Calculated properties

Bi4O4TeCl2 in I4/mmm, gap: HSE06, wavelength: 248, period: 100, width: 30, height: 150 | r2SCAN with the gap of HSE06, with independent particles | Re(ñ) of the film at 248 nm 2.52 | extinction coefficient k of the film at 248 nm 1.99
amorphous Zr0.5Bi0.28Ti0.22O1.86 | r2SCAN+rVV10 (remark: a learned potential made the glass) | density 6.16 g/cm3
CuGaTe2(110) [I-42d] with a Ca2SiO4(100) [Pnma] overlayer | r2SCAN+rVV10 | work of interfacial separation 0.47 J m-2 | minimum distance across the interface d_min 1.93 Å | interface dipole barrier -1.76 eV
Sc3RuCu2 in P4/mmm, no. 123 | DFT (r2SCAN) | bulk modulus 110 GPa
CaIrPdSn2 in P4/nmm, no. 129 | DFT (r2SCAN) | average net Bader charge per Ca atom 1.47 e | average net Bader charge per Ir atom -1.53 e | average net Bader charge per Pd atom -0.78 e | average net Bader charge per Sn atom 0.42 e
Y2CuAuSi2 in P-6m2, no. 187 | DFT (r2SCAN) | C11 210 GPa | C12 74.7 GPa | C13 74.2 GPa | C33 112 GPa | C44 52.5 GPa
Ag3TaTe2Se2 in Cmm2, no. 35, at 300 K | r2SCAN+rVV10 | lattice thermal conductivity κL in the a direction 1.6 W/(m·K) | κL,b 1.8 W/(m·K) | c-axis lattice thermal conductivity 1.6 W/(m·K)
Ag3Al in Pmmn, no. 59 | DFT (r2SCAN) | atomic volume 16.6 Å³ per atom
IrAg2Ga8 in C2/m, no. 12, 193Ir Mössbauer effect | DFT (r2SCAN) | Ir isomer shift relative to Ir metal 0.13 mm/s
Y2RuNi3P4 in P-4m2, no. 115 | rev-vdW-DF2 | N(E) within ~0.4 eV of EF 0.450 states/eV per atom
EuGaAl3 in I4mm, no. 107 | DFT (r2SCAN) | ρλ product along the least favorable axis 31.7 ×10⁻¹⁶ Ω m² | spin polarization P of the electric current -16 %
Mg3ZnO4 in Cm, no. 8, Li substituting for Zn | r2SCAN with HSE06 band edges (remark: further charges may be stable) | ZPL position for electron capture by a center of charge 0 2.79 eV | mean phonon energy of the q → q − 1 electron-capture transition with q = 0 60 meV | HR factor S, lower limit (e⁻ capture, charge state 0) 17.7 | classical NMP barrier (e⁻ capture, initial charge state 0) 0.70 eV | photoluminescence peak energy for radiative recombination of a conduction-band electron with the defect in charge state 0 1.73 eV
TiVMoMn in P4mm, no. 99 | DFT (r2SCAN) | imaginary part of the dielectric constant due to interband transitions at 3 eV 20 | imaginary part of the dielectric constant due to interband transitions at 5 eV 13
CsTmZnSe3 in Cmcm | hybrid DFT (HSE06) (remark: 4f levels left out) | theoretical band gap 3.07 eV
KPb2LaSe4 in P2/m, no. 10 | DFT (r2SCAN) | r2SCAN gap without SOC 1.63 eV
Tl2SnAs2Se6 in P-3, no. 147 | r2SCAN+rVV10 | magnitude of CQ(As) 121 MHz | highest As NQR frequency 60.3 MHz | zz component of the Se electric-field-gradient tensor in its principal axis system -32.1 ×10²¹ V/m² | EFG asymmetry parameter η at the Se site 0.97
WBO3 in C2/c, no. 15 | DFT (r2SCAN) | atomic volume 8.6 Å³ per atom
CeCu2Sn2 in P4/nmm | DFT (r2SCAN) | maximum spin moment within an atomic sphere 1.03 μ_B
gold(I) chloride (AuCl) in I4_1/amd, no. 141 | DFT (r2SCAN) (remark: doubtful) | conduction-band effective mass 0.23 m₀
PbSnO3/PbTiO3 on GdScO3(001) | a dielectric-dependent hybrid + spin-orbit coupling | band offset VBM(PbSnO3) − VBM(PbTiO3) -0.521 eV | theoretical band gap Eg of PbSnO3 3.220 eV | theoretical band gap Eg of PbTiO3 2.424 eV
MgSeO3·2H2O in P2_1/c, no. 14 | DFT (r2SCAN) | E_hull 0.0 meV/atom | cohesive energy per atom 3.92 eV per atom | density 2.92 g/cm3
InAlN2 in P3m1, no. 156, +1.5% uniaxial strain along [0001] | DFT (PBEsol) | lowest Γ-point phonon frequency excluding acoustic modes (imaginary reported as negative) 141.8 1/cm | average lattice thermal conductivity at room temperature 86.55 W/(m·K) | κph(300 K) perpendicular to the c axis 94.08 W/(m·K) | phonon thermal conductivity along the c-axis at room temperature 71.47 W/(m·K) | orientation-averaged phonon thermal conductivity at room temperature for isotopically pure material 87.38 W/(m·K)
Y5Si2Te in I4/mcm | DFT (r2SCAN) | theoretical band gap with SOC 0.00 eV
Bi2Te3 in I41md | DFT (r2SCAN) (remark: doubtful: it relaxed to a cell whose proportions differ from the given one's by over 8%; without LO-TO splitting) | maximum zone-center phonon frequency (no LO-TO splitting) 148 1/cm; vs experimental value: Bi2Te3 (R-3m): highest zone-centre phonon 137.6 cm⁻¹ (4 K, Raman scattering)
NiRuP6 in C2/m, no. 12 | DFT (r2SCAN) | Ni-3d N(EF) per eV per Ni atom 0.15 | Ru-4d N(EF) per eV per Ru atom 0.050 | P-3p N(EF) per eV per P atom 0.041
MgZr5Sb3 in P63/mcm | DFT (r2SCAN) | number of electrons outside the atoms per formula unit 0.39
rutile MoO2 in P42/mnm, +3.6% shear strain between [110] and [001] | vdW-DF (remark: doubtful: the run may have ended in a false, metastable or unconverged electronic or spin state) | total magnetic moment per atom 0.00 μB/atom
Tl2Au2ThTe4 in C2/m, no. 12 | r2SCAN+rVV10 | electron m* at 12° relative to the a–b plane normal 0.38 m₀ | me* along b 0.53 m₀ | effective mass of electrons at an angle of 12° to the crystallographic a axis 0.73 m₀
YTi2Pd8 in C2/m | DFT (r2SCAN) | unscreened free-electron (Drude) plasma energy 2.69 eV | minimum unscreened plasma energy over polarizations 2.32 eV | energy of the lowest plasmon mode 9.85 eV | opaque-surface solar absorptance α_sol 44 % | visible light transmittance of a 10 nm film 19 % | spectral extent of optical hyperbolicity 0.00 eV
C5H4CoNO3P in P2_1/c, no. 14 | r2SCAN+rVV10 | atomic volume 10.5 Å³ per atom; vs experimental value: volume 10.99 Å³/atom (173 K, diffraction)
delafossite AgInO2 in R-3m | DFT (r2SCAN) | zz component of the O electric-field-gradient tensor in its principal axis system 2.66 ×10²¹ V/m² | EFG asymmetry parameter η at the O site 0.00 | magnitude of CQ(O) 1.65 MHz | highest O NQR frequency 0.495 MHz
V4CrIr5 in P4/mmm, no. 123 | DFT (r2SCAN) | logarithmic derivative of the magnetic moment with respect to volume 2.93 | bulk modulus under hydrostatic loading 274 GPa